C3H4BN2Cl3 (space group P-1, No. 2), O substitutional on Cl, site 2i at 0.26 0.25 0.94
functional: r²SCAN+rVV10 with HSE06 band edges
E(+/0) - E_VBM: 0.70 eV
E_CBM - E(+/0): 4.99 eV
E(0/-) - E_VBM: 1.33 eV
E_CBM - E(0/-): 4.36 eV

InGaBi (space group P21/m)
functional: r²SCAN+rVV10
ρλ along the worst axis: 13.3 ×10⁻¹⁶ Ω m²

amorphous Ga–Sn–Mg–O (17.6 at.% Ga, 14.9 at.% Sn, 5.7 at.% Mg and 61.8 at.% O)
functional: r²SCAN with HSE06's shift
remark: a learned potential made the glass
real part of the refractive index at 633 nm: 1.945

LaNiPdAs2 (space group F222, No. 22)
functional: optB88-vdW
remark: doubtful: it includes the strain energy of another functional's geometry
enthalpy of mixing ΔH_mix from the I4/mmm end members LaNi2As2 and LaPd2As2: 43.27 meV/atom

NiZn on GaSb(110)
functional: r²SCAN with HSE06 band edges
remark: this method failed its lab check
n-type SBH: 0.34 eV
p-type SBH: 0.19 eV

YNiC2 (space group Amm2, No. 38)
functional: MS2
unit-cell edge length a: 3.598 Å
unit cell dimension b: 4.447 Å
cell length c: 6.019 Å
measured: a = 3.573, b = 4.508, c = 6.035 Å (orthorhombic CeNiC2-type, Amm2 setting, powder XRD, on the paper's own axes)

Mo0.639W0.361Se2 (space group P63/mmc), random alloy
functional: r²SCAN+rVV10
mixing enthalpy: -1.1 meV/atom
interaction parameter of mixing Ω_mix: -0.014 eV per shared site
crystallographic density Dx: 7.65 g/cc
relative volume of mixing ΔV_mix/V_Vegard: 0.0 %

SnB2O3H2 (space group P31m)
functional: SCAN+rVV10
ΔEf: -1.6 eV/atom

amorphous Ti–Ge–Ta–O (18.7 at.% Ti, 11.5 at.% Ge, 2.6 at.% Ta and 67.1 at.% O)
functional: r²SCAN
remark: a learned potential made the glass
εs: 15.936

Ba2CaWN4 (space group Fddd), holes
functional: HSE06+SOC
maximum power factor per unit relaxation time (PF/τ) at 300 K: 9.4 ×10¹⁰ W/(m K² s)
maximum power factor per unit relaxation time (PF/τ) at 600 K: 18 ×10¹⁰ W/(m K² s)
maximum power factor per unit relaxation time (PF/τ) at 900 K: 21 ×10¹⁰ W/(m K² s)

C39H31NO4S (space group P1, No. 1)
functional: r²SCAN+rVV10
N-site Vzz: -12.7 ×10²¹ V/m²
N quadrupolar asymmetry parameter ηQ: 0.08
absolute value of eQV_zz/h at the nitrogen nucleus: 6.27 MHz
highest nuclear quadrupole resonance frequency of nitrogen: 4.83 MHz
S-site Vzz: 4.53 ×10²¹ V/m²
S quadrupolar asymmetry parameter ηQ: 0.05

MgInSnPb (space group P4mm, No. 99)
functional: SevenNet-l3i5 (machine-learned potential)
remark: doubtful: it relaxed to a cell whose proportions differ from the given one's by over 8%; without LO-TO splitting
maximum zone-center phonon frequency (no LO-TO splitting): 170 cm⁻¹

CaCu2Zn2 (space group I4/mmm, No. 139)
functional: r²SCAN
closest Cu–Zn contact distance: 2.40 Å
closest Ca–Cu contact distance: 3.17 Å

Na2YMoO4(PO4) (space group Ibca)
functional: r²SCAN
Mo-site Vzz: -5.08 ×10²¹ V/m²
Mo quadrupolar asymmetry parameter ηQ: 0.62
absolute value of eQV_zz/h at the molybdenum nucleus: 2.70 MHz
highest nuclear quadrupole resonance frequency of molybdenum: 0.761 MHz
P-site Vzz: 1.37 ×10²¹ V/m²
P quadrupolar asymmetry parameter ηQ: 0.16

Ti3Nb3Al10 (space group Cmmm, No. 65)
functional: rMS-RPBEl
electronic density of states near the Fermi level (within about 0.4 eV): 0.515 states/eV per atom

I41md NbAs(101) on Ibam SiSe2(010), fit 2
functional: r²SCAN+rVV10
shortest interatomic distance across the interface: 2.41 Å
interfacial dipole: -0.0611 eV

BiCrSe3 (space group P21/m, No. 11), at 600 K
functional: r²SCAN+rVV10
cubic anharmonic force as a percentage of the harmonic force at classical thermal displacements: 25
percentage contribution of four-phonon processes to the scattering of heat-carrying phonons: 8
wave-like tunneling share of κL in percent: 5

Ni2GeSi (space group P21/m)
functional: r²SCAN
unscreened Drude plasma frequency ħω_p: 5.30 eV
minimum Drude plasma frequency over polarization directions: 4.74 eV
lowest volume plasmon energy Ep: 19.98 eV
αs (opaque sample): 45 %
daylight transmission at 10 nm thickness: 21 %
spectral width of the indefinite-permittivity range: 0.00 eV

Cs3OI (space group Pm-3m, No. 221)
functional: WC
average volume per atom: 39 Å3/atom

W3Ir5 (space group Cmmm, No. 65)
functional: r²SCAN
absorption cross section per unit volume of a small sphere in water from 400 to 700 nm: 8.5 μm²/μm³
absorption cross section per unit volume of a small sphere in water from 700 to 1350 nm: 2.8 μm²/μm³

MnPbSeTe (space group P4mm)
functional: optB88-vdW
remark: not the ground state
electronic density of states near the Fermi level (within about 0.4 eV): 0.222 states/eV per atom
spin polarisation in the vicinity of the Fermi level: -38.81 %
max. atomic spin moment ms: 4.284 μB

Sc2(CN2)3 (space group C2/m)
functional: r²SCAN
average partial charge on scandium by Bader partitioning: 2.09 e
average partial charge on carbon by Bader partitioning: 1.81 e
average partial charge on nitrogen by Bader partitioning: -1.60 e

cubic YH2(111) on monoclinic HfTe3(001)
functional: r²SCAN+rVV10
interfacial work of separation: 1.11 J/m^2
shortest interatomic distance across the interface: 2.84 Å
contact potential: -2.12 eV

PbO2 (space group C2/m, No. 12)
functional: GGA-PBEsol
electronic density of states near the Fermi level (within about 0.2 eV): 0.138 states/eV per atom